RbAc5P4Te2 [P-3m1] by DFT-r2SCAN -> net magnetic moment 0.00 μB per atom
tetragonal Ga$_{5}$Mn$_{2}$ [P4/mbm], (310) face by DFT-r2SCAN -> work function 4.36 eV
CoPd3 [I4/mmm] by DFT-r2SCAN -> cohesive energy 4.24 eV/atom, density 11.06 g/cm³
orthorhombic Pd$_{4}$BaB [Pnma], (011) face, BaPd-terminated, with PdB beneath by DFT-r2SCAN -> outer atoms move out from slab middle (Pd) -0.20 Å, outer atoms move out from slab middle (Ba) -0.06 Å
tetragonal VTa$_{9}$O$_{25}$ [I-4] by r²SCAN+U -> electronic permittivity 4.73, lowest optical vibration at Γ 28 cm⁻¹, highest vibration at Γ, with the longitudinal shift 1030 cm⁻¹, lowest polar vibration 28 cm⁻¹, static birefringence 1.55
tetragonal BiInNi$_{6}$ [P4/mmm] by DFT-r2SCAN -> net magnetic moment 0.04 μB per atom
RbSb2 [C2/m] by r²SCAN+rVV10 -> elastic constant (C46) 1.2 GPa
tetragonal Al$_{3}$Ag$_{3}$Co$_{2}$ [P4/mmm], under 5 GPa pressure by SCAN+rVV10 -> density of states within about 0.2 eV of the Fermi level 0.331 states/eV per atom, spin polarisation near the Fermi level -11.81 %, largest spin moment on one atom 1.181 μB
orthorhombic CrAgGeSe$_{3}$ [Cmcm] by DFT-r2SCAN -> electron density of states mass 3.0 m_e, effective density of conduction states at 300 K 1.3e+20 per cm³, distance to the next conduction band of its spin 0.02 eV, hole mass 1.7 m_e, hole density of states mass 5.0 m_e, effective density of valence states at 300 K 2.8e+20 per cm³
trirutile Ta$_{2}$NiO$_{6}$ by vdW-DF2 -> formation energy -2.73 eV per atom
MgAl2O4 spinel [Fd-3m] by revPBE -> highest phonon at Γ with LO-TO splitting 803 cm⁻¹
monoclinic ZrCu$_{2}$Na$_{2}$Te$_{4}$ [C2/m] by DFT-HSE06 (remark: without LO-TO splitting) -> highest zone-center phonon frequency 192 cm⁻¹
orthorhombic Al$_{2}$GaBP$_{4}$ [Pmm2], under 1.5 GPa pressure by RS-DDH -> computed band gap 1.56 eV
hexagonal ordered W$_{0.5}$Mo$_{0.5}$Se$_{2}$ [P-6m2], (0001) face, Se-terminated, with Mo beneath, from the bulk band edges by r²SCAN+rVV10 -> surface electron affinity 4.10 eV
tetragonal W$_{3}$CrTa$_{4}$N$_{4}$ [I4mm], biaxially strained by -1.5% in the (001) plane by MACE-MPA-0 (machine-learned potential) -> volume 11.9 Å³ per atom
orthorhombic RhLaO$_{3}$ [Pnma] by DFT-r2SCAN -> band edge's slope at 300 K (conduction edge at a fixed lattice) -0.21 meV/K, band edge's zero point shift (conduction edge at a fixed lattice) -83 meV, band edge's shift at 300 K (conduction edge at a fixed lattice) -124 meV
rhombohedral Np$_{3}$HgRb$_{2}$S$_{8}$ [R3m] by r²SCAN+rVV10 -> nearest neighbours (Hg–S) 2.50 Å, nearest neighbours (Np–S) 2.64 Å, nearest neighbours (Rb–S) 3.20 Å
cubic FeNi$_{3}$Se$_{4}$ [P-43m] by DFT-r2SCAN -> volume 19.4 Å³ per atom
monoclinic Ga$_{2}$O$_{3}$, complex formed by Ca incorporated on the Ga sublattice and a Ga vacancy defect by DFT-HSE06 (remark: Ca_Ga–v_Ga(0) can rearrange into a lower defect; Ca_Ga–v_Ga can rearrange into a lower defect) -> metastable transition level above valence band (+1/0) 0.38 eV, metastable transition level below conduction band (+1/0) 3.81 eV
TaVRhIr [I-4m2] by DFT-r2SCAN -> interband ε2 (0.5 eV) 85, interband ε2 (0.75 eV) 38, interband ε2 (1 eV) 30, interband ε2 (1.25 eV) 29, interband ε2 (1.5 eV) 32, interband ε2 (2 eV) 27
orthorhombic InBaK$_{2}$As$_{2}$ [Pmc2$_{1}$] by r²SCAN+rVV10 -> volume 32.0 Å³ per atom
tetragonal ordered BeTe$_{0.5}$S$_{0.5}$ [I-42d], Li incorporated on the Be sublattice by r²SCAN with HSE06 band edges (remark: further charges may be stable) -> transition level above valence band (0/-1) 0.74 eV, transition level below conduction band (0/-1) 2.25 eV
SrCuGe [P63/mmc], +1.6% biaxial strain in the (11-20) plane by DFT-HSE06 -> lowest optical phonon at the zone centre (negative if imaginary) 63.14 cm⁻¹
RbIO3 [R3m], (11-20) surface, ending in O over RbIO by DFT-r2SCAN -> tensile surface stress averaged over directions 0.0 N/m
monoclinic ZrO$_{2}$, complex formed by Mg incorporated on the Zr sublattice and Sr incorporated on the Zr sublattice by PBE0 (remark: the host may rearrange around Mg_Zr–Sr_Zr(0)) -> metastable transition level above valence band (0/-1) 1.54 eV
tetragonal AgSrSF [P4/nmm] by DFT-r2SCAN -> highest polar longitudinal frequency 380 cm-1
rutile SnO$_{2}$ by DFT-r2SCAN -> volume 12.1 Å³ per atom [experiment: volume 11.92 Å³/atom (diffraction)]
cubic InHgCl [F-43m] by vdW-DF2 -> formation energy -0.70 eV per atom
La2FeRuSi4 [Amm2] by DFT-r2SCAN -> nearest neighbours (Fe–Si) 2.34 Å, nearest neighbours (Ru–Si) 2.34 Å, nearest neighbours (Si–Si) 2.42 Å, nearest neighbours (La–Si) 3.16 Å
hexagonal CuKTe [P6$_{3}$/mmc] by r²SCAN+rVV10 shifted to the HSE06 gap -> refractive index at long wavelengths 2.48, electronic permittivity 6.16, refractive index at 589 nm 2.83, birefringence at long wavelengths 0.543, birefringence at 589 nm 0.874, onset of direct absorption at 1 per μm 1.77 eV
Sr2CdAs2 [Cmc21] by DFT-r2SCAN -> energy of the cheapest swap of two unlike atoms 2.32 eV
cubic ZrCaF$_{6}$ by G0W0+BSE -> binding energy of the lowest direct exciton 3.965 eV, energy of the lowest bright exciton 7.907 eV, refractive index at 589 nm with excitons 1.384